## zinc-blende BeTe, at 4 GPa
GGA-PBEsol results
Poisson's ratio (Hill average): 0.258
longitudinal speed of sound in a polycrystal: 4.988 km/s
transverse speed of sound in a polycrystal: 2.850 km/s
elastic Debye temperature: 342.9 K

## B1 BaS, under biaxial strain of +2% in the (001) plane
GGA-PBEsol results
Poisson's ratio (Hill average): 0.240
longitudinal speed of sound in a polycrystal: 4.135 km/s
transverse speed of sound in a polycrystal: 2.417 km/s
elastic Debye temperature: 248.9 K

## half-Heusler PtScSb
GGA-PBEsol results
Poisson's ratio (Hill average): 0.297
longitudinal speed of sound in a polycrystal: 4.628 km/s
transverse speed of sound in a polycrystal: 2.487 km/s
elastic Debye temperature: 299.9 K

## half-Heusler FeNbSb, at 12 GPa
GGA-PBEsol results
Poisson's ratio (Hill average): 0.312
longitudinal speed of sound in a polycrystal: 6.314 km/s
transverse speed of sound in a polycrystal: 3.302 km/s
elastic Debye temperature: 435.9 K
expt.: FeNbSb (F-43m) at ambient pressure: Debye temperature = 375 K (polycrystal, calorimetric, C/T vs T² fit below 11 K)

## cubic Ca6SiGeN2 (Fm-3m)
GGA-PBEsol results
Poisson's ratio (Hill average): 0.224
longitudinal speed of sound in a polycrystal: 6.372 km/s
transverse speed of sound in a polycrystal: 3.798 km/s
elastic Debye temperature: 450.8 K

## antiperovskite SnSc3C
PET-OMAD-S (machine-learned potential) results
Poisson's ratio (Hill average): 0.183
longitudinal speed of sound in a polycrystal: 6.600 km/s
transverse speed of sound in a polycrystal: 4.111 km/s
elastic Debye temperature: 514.9 K

## cubic PdAsSe (P2_13)
GGA-PBEsol results
Poisson's ratio (Hill average): 0.339
longitudinal speed of sound in a polycrystal: 4.703 km/s
transverse speed of sound in a polycrystal: 2.320 km/s
elastic Debye temperature: 291.9 K

## rock-salt BaTe, under biaxial strain of +1% in the (110) plane
GGA-PBEsol results
Poisson's ratio (Hill average): 0.259
longitudinal speed of sound in a polycrystal: 3.221 km/s
transverse speed of sound in a polycrystal: 1.836 km/s
elastic Debye temperature: 174.2 K

## cubic TaO (Pm-3m)
GGA-PBEsol results
Poisson's ratio (Hill average): 0.238
longitudinal speed of sound in a polycrystal: 6.295 km/s
transverse speed of sound in a polycrystal: 3.690 km/s
elastic Debye temperature: 527.8 K

## cubic Si3NbN4 (Pm-3m)
GGA-PBEsol results
Poisson's ratio (Hill average): 0.338
longitudinal speed of sound in a polycrystal: 7.877 km/s
transverse speed of sound in a polycrystal: 3.901 km/s
elastic Debye temperature: 609.1 K

## cubic Pb3Na (Pm-3m)
GGA-PBEsol results
Poisson's ratio (Hill average): 0.345
longitudinal speed of sound in a polycrystal: 2.454 km/s
transverse speed of sound in a polycrystal: 1.193 km/s
elastic Debye temperature: 130.6 K

## α-CsCl (Pm-3m), at 6 GPa
DFT-LDA results
Poisson's ratio (Hill average): 0.292
longitudinal speed of sound in a polycrystal: 4.058 km/s
transverse speed of sound in a polycrystal: 2.198 km/s
elastic Debye temperature: 244.8 K
expt.: CsCl (CsCl structure, Pm-3m) at ambient pressure: longitudinal speed of sound = 2.839 km/s (polycrystal, derived from elastic constants and density, VRH average); CsCl (CsCl type, Pm-3m) at ambient pressure: transverse speed of sound = 1.586 km/s (298 K, Hill average from single-crystal constants, ultrasonic pulse), Debye temperature = 160.5 K (298 K, from elastic constants, Hill average from single-crystal constants); CsCl (Pm-3m) at ambient pressure: Poisson's ratio = 0.27